compound, space group, case, experiment, method, remark, result
monolayer BiOBr on Mo(110), -, -, -, r2SCAN+rVV10 with HSE06 band edges, "this method failed a lab check: a barrier's change between two contacts, against spectra", hole barrier height 3.75 eV
MgTe, F-43m, -, band gap 3.6 eV, G0W0@r2SCAN, -, computed E_g (G0W0) 4.18 eV
Sn₂Ti₆S, P6̄2m, 119Sn Mössbauer spectrum, -, r2SCAN, -, chemical isomer shift of tin relative to SnO₂ or CaSnO₃ 1.73 mm/s; Sn Mössbauer ΔE_Q -1.37 mm/s; V_zz at the Sn nucleus 16.5 ×10²¹ V/m²; EFG asymmetry parameter η at the Sn site 0.00
Bi₂SmO₄Br, P4/mmm, evaluated at temperature T = 600 K, -, r2SCAN, -, phonon frequency below which 50% of the heat is carried for a grain size of 100 nm 62 cm^-1; phonon frequency below which 90% of the heat is carried for a grain size of 100 nm 324 cm^-1
C₉H₁₈N₂O₄, P2₁, -, -, r2SCAN+rVV10, -, E_f -0.41 eV per atom
CsHg2Bi, Pnma, (100) surface, -, r2SCAN, -, work function φ 2.55 eV
CdKRbS₂, I4̄m2, -, -, GW (G0W0@HSE06), -, computed E_g (direct) 2.613 eV
Zn₃Pt₄MgLa₂, P4̄m2, -, -, r2SCAN, -, La 5d PDOS at E_F (states/eV/La atom) 0.74; La 4f PDOS at E_F (states/eV/La atom) 0.094; Pt 5d PDOS at E_F (states/eV/Pt atom) 0.16; Zn 3d PDOS at E_F (states/eV/Zn atom) 0.009
La2Au3Zn4Ga, P-4m2, -, -, r2SCAN, -, Bader partial charge averaged over La sites 1.64 e; Bader partial charge averaged over Au sites -1.19 e; Bader partial charge averaged over Zn sites 0.12 e; Bader partial charge averaged over Ga sites -0.20 e
WZnO₄, P2/c, -, -, HSE06, -, computed E_g (direct) 4.44 eV; computed band gap with SOC 4.41 eV; computed lowest direct energy gap with spin–orbit effects 4.44 eV
spinel MgY₂S₄, Fd3̄m, "Ni atom occupying a Mg lattice site, defect formation energy minimized over growth conditions", -, r2SCAN with HSE06 band edges, -, defect formation energy at mid-gap 1.00 eV
AgB4O6F, C2, -, -, r2SCAN+rVV10, -, V/N 11.1 Å3/atom
MgBi₂Te₄, R3̄m, hole transport, -, r2SCAN + spin-orbit coupling, "The undoped crystal's own electrons and holes change the coefficient by 10 μV/K or more up to 10¹⁹ per cm³ at 600 K and up to 10²⁰ at 900 K, and the second set's often at heavier doping and lower temperature too. Those values, of which some even have their sign reversed, hang on the gap, and on giving electrons and holes the same relaxation time. r2SCAN usually makes a gap too narrow. HSE06 gives these bands a gap of 0.32 eV", (S²σ/τ)_max at T = 300 K 14 ×10¹⁰ W/(m K² s)
GaIn₃Zr₁₂, P4/mmm, -, -, r2SCAN, -, reflectivity for light of wavelength 450 nm 53 %; reflectivity for light of wavelength 550 nm 57 %; reflectivity for light of wavelength 633 nm 56 %; reflectivity for light of wavelength 650 nm 56 %
Rb3Pd2O4, Cmcm, -, -, HSE06, -, computed E_g (direct) 0.62 eV
MgSb₂Te₄, R3̄m, -, -, r2SCAN+rVV10, -, in-plane (ab) electron effective mass 0.20 m0; electron effective mass along [001] 0.27 m0